First-principles data

Task: estimate the r2SCAN+rVV10 result for Sr₃GeSe₄ (Pmm2, No. 25).
Answer: germanium 4s occupation number per atom 1.9, occupied Ge 4s band center relative to the valence band maximum -6.46 eV, germanium 4p occupation number per atom 1.9, selenium 4p occupation number per atom 5.2 and occupied Se 4p band center relative to the valence band maximum -1.64 eV

Task: estimate the SevenNet-0 (machine-learned potential) result for ordered PbSe₀.₈Te₀.₂ (R3̄m, No. 166) (+1% (0001) biaxial strain).
Answer: E_strain 0.844 meV atom⁻¹ and avg. in-plane stress (+ = tension) 0.431 GPa

Task: estimate the DFT-r2SCAN result for KBrO3 (R3m).
Answer: low-frequency dielectric constant 6.3
Experiment gives KBrO3 (R3m) a static permittivity of 7.3 (298 K, at 2 MHz).

Q: What does DFT-PBEsol give for 3C-silicon carbide (F4̄3m, No. 216) (+2% (111) biaxial strain) (remark: without LO-TO splitting)?
A: The highest phonon wavenumber at q = 0 (without LO–TO splitting) is 778 cm-1.
When unstrained SiC (3C (zinc blende), F-43m) is measured, the highest zone-centre phonon is 797.5 cm⁻¹ (292 K, FTIR reflectance).

Task: estimate the r2SCAN+rVV10 result for OsTlOCl₄ (C2/m, No. 12).
Answer: thallium 6s occupation number per atom 1.9, occupied Tl 6s band center relative to the valence band maximum -3.70 eV, thallium 6p occupation number per atom 0.6, occupied Tl 6p band center relative to the valence band maximum -3.45 eV, osmium 5d occupation number per atom 5.7 and occupied Os 5d band center relative to the valence band maximum -4.22 eV

Q: What does r2SCAN+rVV10 give for U₂PaK₂Se₆ (C2/m, No. 12)?
A: The calculated band gap is 0.37 eV.

Task: estimate the DFT-r2SCAN result for the random-alloy phase of Cu₂ZnSn₀.₂₅Ge₀.₇₅S₄ (I4̄, No. 82).
Answer: mixing energy per atom (ΔE_mix) 2.2 meV atom⁻¹, symmetric Margules parameter W 0.094 eV per shared site, density 4.46 g/cc and relative volume of mixing ΔV_mix/V_Vegard 0.0 %

Task: estimate the rVV10 result for Al₃Cr₄Nb (P4/mmm, No. 123).
Answer: softest optical mode frequency at q = 0 (negative if unstable) 113.9 cm-1